compound; symmetry; system; method; remark; result; observed
LaKS₂; No. 194; -; HSE06; -; theoretical band gap 3.44 eV; LaKS2 (R-3m): band gap 3.82 eV (doped, band edge in photoluminescence excitation)
Pt₂MnZnO₆; No. 65; -; r2SCAN; the magnetic order is undecided; net moment 0.30 μB per atom; -
ordered Si₀.₅Sn₀.₅; No. 156; -; SevenNet-l3i5 (machine-learned potential); -; volume 27.6 Å³ per atom; -
Li₅KSe₃; No. 38; -; r2SCAN; -; electronic permittivity 3.87; -
Cu₂AgPt; No. 119; -; PBE; -; volume 14.5 Å³ per atom; -
CuNa₂P; No. 63; -; r2SCAN+rVV10; -; "lowest optical vibration at Γ 109 cm⁻¹; highest vibration at Γ, with the longitudinal shift 400 cm⁻¹; mean frequency of the polar vibrations 154 cm⁻¹"; -
CsBaCl3; Pnma; -; PBE; -; volume 36.4 Å³ per atom; -
As₂O₃; No. 14; isolated sheet, 2 layers; PBE+D3(BJ); -; cleavage energy 0.29 J/m²; -
TiVF6; R-3; -; r2SCAN+U; -; lead of parallel spins over the best other order 9 meV per magnetic atom; -
chalcopyrite MgSiP2; I-42d; -; r2SCAN with independent particles and HSE06's gap, where absorption reaches 1 per μm; 0.84 eV above the gap; photon energy at which absorption reaches 1 per μm 2.84 eV; -
CaPd2Sn; Fm-3m; -; PBEsol; -; net moment 0.00 μB per atom; -
MoLiRb₂Cl₆; No. 225; -; r2SCAN+U+rVV10; -; energy of formation -1.90 eV per atom; -
VLiCl₃; No. 164; -; PBE; -; "density 1.72 g/cm³; energy above competing phases 349 meV/atom; cohesive energy 3.39 eV/atom"; -
VO₂F; No. 33; -; HSE06; -; theoretical least direct gap 3.52 eV; -
InCu₂Au; No. 164; -; PET-OMAD-S (machine-learned potential); -; lowest optical phonon at the zone centre (negative if imaginary) 58.79 cm⁻¹; -
ordered Zn₀.₅Hg₀.₅Te; No. 115; -; PBEsol; -; "density 6.957 g/cm³; mean distance to the nearest neighbour 2.687 Å; mean distance from Zn to its 4 nearest neighbours 2.647 Å; mean distance from Hg to its 4 nearest neighbours 2.804 Å"; -
SnZnO₂; No. 99; -; SCAN; -; theoretical smallest direct gap 2.032 eV; -
SbFeO2F2; C2/c; at 2 GPa; HSE03; -; "theoretical smallest direct gap 2.106 eV; largest spin moment on one atom 4.272 μB"; -
HgICl; No. 25; -; r2SCAN+D4; -; energy of formation -0.55 eV per atom; -
HfK₂As₂; No. 72; -; HSE06; -; theoretical band gap 1.26 eV; -
InSb2Te; R-3m; wavelength: 532, thickness: 10; PBE, from the optical spectrum; -; plasma energy of the free electrons 8.16 eV; -
TiTa6W; R-3m; -; r2SCAN+rVV10; -; "density 15.74 g/cm³; energy above competing phases 53 meV/atom; cohesive energy 7.90 eV/atom; states at Fermi level 1.23 per eV per atom"; -
TiB; Cmcm; (010) surface; r2SCAN+rVV10; -; work function 3.50 eV; -
SnZn₄KAs₂; No. 187; -; PBEsol; -; volume 22.3 Å³ per atom; -